Computed values

Within r2SCAN+rVV10, MAX-phase Ti2AlN(0001) grown on rhombohedral ZnSnO3(11-20) is found to have a shortest distance across of 1.96 Å and an interface dipole of -0.290 eV.
monoclinic Ti2SrH6 (space group #11) was studied in r2SCAN, where its net moment equals 0.00 μB per atom.
cubic cesium sodium iron chloride (+1.5% shear strain between [001] and [110]) was studied in revTPSS, where its largest spin moment on one atom equals 1.136 μB. Experiment gives unstrained Cs2NaFeCl6 (Fm-3m) an ordered moment of 3.4 μB (for Fe, 1.5 K, neutron powder diffraction).
Within r2SCAN+rVV10, cubic Co2MnSi(111) grown on trigonal Ho2O2Se(0001) is found to have a shortest distance across of 1.91 Å and an interface dipole of 1.08 eV.
Within r2SCAN with HSE06 band edges, a vacancy on the Zn sublattice in 10H-zinc monosulfide (site 2b at 1/3 2/3 0.1, in the growth that favours it most) is found to have a formation energy with Fermi level at valence band top (charge +2) of 1.43 eV, a formation energy with Fermi level at valence band top (charge +1) of 2.43 eV, a formation energy with Fermi level at valence band top (charge 0) of 2.79 eV, a formation energy with Fermi level at valence band top (charge -1) of 3.14 eV and a formation energy with Fermi level at valence band top (charge -2) of 4.47 eV.
Within r2SCAN, Y2ScPd (space group P4/mmm) is found to have a volume of 25.6 Å³ per atom.
Within SOGGA, orthorhombic Zn3CuMgO5 (space group #44) is found to have a density of states within about 0.2 eV of the Fermi level of 0.290 states/eV per atom, a spin polarisation near the Fermi level of -75.92 % and a largest spin moment on one atom of 0.579 μB.
Within r2SCAN, tetragonal InAg9Mg2 (space group #123) is found to have a plasma frequency of 7.36 eV, a rms Fermi velocity of 11.7 ×10⁵ m/s, a resistivity times mean free path of 11.1 ×10⁻¹⁶ Ω m², a lowest plasma frequency of 6.59 eV, a highest plasma frequency of 7.72 eV and a resistivity times mean free path along best axis of 10.2 ×10⁻¹⁶ Ω m².
Within r2SCAN, orthorhombic TiSr2BaO5 (space group #71) (at 300 K) is found to have a frequency below which heat is carried (50%) of 80 cm-1 and a frequency below which heat is carried (90%) of 320 cm-1.
tetragonal Bi2LuO4Cl (space group #123) was studied in r2SCAN + SOC, where its undoped Seebeck coefficient (900 K) equals -566 μV/K.
orthorhombic CaAl2Si2O7(OH)2·H2O (space group #63) was studied in r2SCAN, where its mean electron mass equals 0.47 electron masses.
orthorhombic zinc tin trioxide (ZnSnO3) (space group #38) was studied in r2SCAN (remark: doubtful), where its hole mass (harmonic mean over directions) equals 1.486 m_e.
Within r2SCAN, Sc2MgPt4Zn (space group R-3m) is found to have a field gradient Vzz (Sc) of 0.14 ×10²¹ V/m², a field gradient's asymmetry (Sc) of 0.00, a quadrupole coupling size (Sc) of 0.724 MHz, a highest NQR line (Sc) of 0.155 MHz, a field gradient Vzz (Mg) of 0.00 ×10²¹ V/m² and a field gradient Vzz (Zn) of -0.24 ×10²¹ V/m².
monoclinic PaMn2Se6 (space group #12) was studied in r2SCAN+rVV10, where its energy of formation equals -0.95 eV per atom.
K on the Ba site in orthorhombic Al4BaO7 (space group #62) was studied in DD-RSH-CAM (remark: further charges may be stable), where its transition level above valence band (0/-1) equals 2.46 eV and its transition level below conduction band (0/-1) equals 5.90 eV.
Within r2SCAN+rVV10 with HSE06 band edges, a film of orthorhombic BaAu2P4(111) on tetragonal CuInSe2(103) is found to have a valence offset (film less substrate) of 0.337 eV and a conduction offset (film less substrate) of 0.362 eV.
Within r2SCAN, tetragonal Al6WTa (space group #123) is found to have a colour CIELAB (L*) of 76, a colour CIELAB (a*) of 3, a colour CIELAB (b*) of -4 and a colour CIELAB (C*) of 6.
tetragonal Cu6KO8 (space group #139) was studied in r2SCAN, where its volume equals 14.9 Å³ per atom.
Within r2SCAN, orthorhombic Rh3BaSi2 (space group #74) is found to have a states at the Fermi level of 0.33 per eV per atom.
trigonal KEuS2O8 (space group #164) was studied in r2SCAN, where its energy above hull equals 44 meV/atom, its cohesive energy equals 4.72 eV/atom and its density equals 3.18 g/cm³.
hexagonal V3Ca2O8 (space group #173) was studied in r2SCAN+U, where its electron mass (in the ab plane) equals 7.7 m_e.
Within PBEsol, rhombohedral PtFeCa2O6 (space group #148) is found to have an energy of formation of -1.83 eV per atom.
Within r2SCAN+U, BaMo(AsO4)2 (space group C2/m) is found to have a bulk modulus of 58 GPa.
Within PBEsol, tetragonal Zn2BeMgO4 (space group #121) is found to have an onset of strong absorption (10 per μm) of 3.687 eV, a reflectance at 589 nm of 12.66 %, a refractive index at 589 nm of 2.104, an extinction coefficient at 589 nm of 0.006, a refractive index at 193 nm of 2.057 and an extinction coefficient at 193 nm of 0.482.